Computed values

compound & space group & system & theory & remark & result & expt. \\
\hline
SnMg2LaGe & I4mm, #107 & - & r2SCAN & - & L* value 77; redness (a*) 2; yellowness (b*) 2; C*ab 3 & - \\
LaCrOS2 & Pnma & - & r2SCAN & - & atomic volume 18 Å³ per atom & volume = 17.41 Å³/atom (diffraction) \\
InZnLiF6 & P42nm, #102 & - & HSE06 & - & calculated minimum direct energy gap 6.81 eV; calculated E_gap with SO coupling 6.53 eV & - \\
HfN(100)/AlSb(110) stack & - & - & r2SCAN+rVV10 & this method failed a lab check: work of separation & work of separation 1.33 J m-2 & - \\
Au4MgLa2Si3 & P-4m2, #115 & - & r2SCAN & - & real part of the relative permittivity at 633 nm 5.2; imaginary part of the dielectric constant at a wavelength of 633 nm 16 & - \\
ThCu2Ba2S5 & C2/m, #12 & electrons & r2SCAN + spin-orbit coupling & The undoped crystal's own electrons and holes change the coefficient by 10 μV/K or more up to 10¹⁸ per cm³ at 900 K, and the second set's often at heavier doping and lower temperature too. Those values hang on the gap, and on giving electrons and holes the same relaxation time. r2SCAN usually makes a gap too narrow & Seebeck coefficient at 600 K and a carrier concentration of 1e+18 cm⁻³ -533 μV/K; Seebeck coefficient at 600 K and a carrier concentration of 1e+19 cm⁻³ -336 μV/K; Seebeck coefficient at 600 K and a carrier concentration of 1e+20 cm⁻³ -156 μV/K & - \\
CrCu2Rb2Te4 & C2/m, #12 & - & r2SCAN+rVV10 & - & magnetic moment 0.0 Bohr magnetons per atom & - \\
BiPt2O6 & P-31m & - & r2SCAN & - & D(EF) with spin-orbit interaction 0.29 per eV per atom & - \\
AgSeO2F & P21/m & - & SevenNet-0 (machine-learned potential) & - & atomic volume 18 Å³ per atom & - \\
interface between TiN(001) and Ga-terminated 211 MAX-type Ti2GaC(0001) & - & - & r2SCAN+rVV10 & - & work of separation 1.52 J m-2; work of adhesion (lesser of the work of separation and twice the metal surface energy) 1.52 J m-2; contact angle 98.6 deg; interfacial separation 2.39 Å & - \\
Zn3PbS4 & P-43m, #215 & - & r2SCAN & - & me* 0.34 m_0 & - \\
BaSc31S32 & Pm & - & r2SCAN & - & shear modulus G 39 GPa; Young's modulus 94 GPa & - \\
O60In40 glass & - & indium monovacancy, average over sites & HSE06 & this method failed its lab check; a learned potential made the glass; often metastable & ε(-2/-1) − Ev 2.21 eV; Ec − ε(-2/-1) -0.09 eV & - \\
LiCsTeBrCl5 & P1, #1 & - & G0W0+BSE & - & binding energy E_bind of the lowest momentum-direct exciton 1.421 eV; lowest bright exciton energy 3.944 eV; refractive index n at 589 nm with electron-hole interaction 1.899 & - \\
Al3Zn2Ba & P6/mmm, #191 & - & r2SCAN & metallic, and in good metals electrons carry most of the heat & electronic thermal conductivity LσT at room temperature (Wiedemann–Franz) 52 W m-1 K-1; B/G 1.52; longitudinal speed of sound 4.93 km s⁻¹; transverse speed of sound 2.92 km s⁻¹; average acoustic velocity 3.23 km s⁻¹; Debye characteristic temperature 350 K; minimum phonon thermal conductivity 0.79 W m-1 K-1 & - \\
C12H16O2 & P21/c, #14 & - & r2SCAN+rVV10 & - & splitting of the top two valence bands 0.00 eV & - \\
CuLa2CsTeS3 & Cmcm, #63 & - & r2SCAN+rVV10 & - & enthalpy of formation -1.9 eV per atom & - \\
Pt2RhCo & Cmmm, #65 & - & r2SCAN & - & dNN(Co–Rh) 2.69 Å; shortest Pt–Pt bond length 2.69 Å & - \\
Fe3MnCu4Y8O20 & Pm, #6 & - & r2SCAN+U & - & compression modulus 143 GPa & - \\
Ni12Co5Fe & Cmmm, #65 & - & r2SCAN & - & net magnetization 1.25 T; spin polarization of the density of states at the Fermi level -66 % & - \\
BaNiSe2O8 & R-3, #148 & T = 600 K & r2SCAN+U & - & phonon thermal conductivity 1.5 W m-1 K-1; lattice contribution to thermal conductivity in the isotopically pure limit 1.5 W m-1 K-1; lattice thermal conductivity at a grain size of 100 nm 1.3 W m-1 K-1; phonon thermal diffusivity Dph 0.53 mm²/s; CV/V 2.77 MJ/(m³ K); heat-capacity-weighted anharmonic linewidth-to-frequency ratio in percent 5.1 & - \\
Cs2GeSe3 & C2/m, #12 & - & r2SCAN+rVV10 & - & stiffness coefficient c11 26.7 GPa; stiffness coefficient c12 3.6 GPa; stiffness coefficient c13 11.8 GPa; stiffness coefficient c22 37.7 GPa; stiffness coefficient c23 7.0 GPa; stiffness coefficient c33 36.5 GPa & - \\
TiCo7 & Fm-3m & - & r2SCAN & - & compression modulus 192 GPa & - \\
ordered Cs0.25Na0.75Li3GeO4 & I4/m, #87 & - & r2SCAN & - & energy above the ground-state hull 1 meV/atom; cohesive energy per atom 4.41 eV per atom; crystallographic density Dx 3.44 g/cc & - \\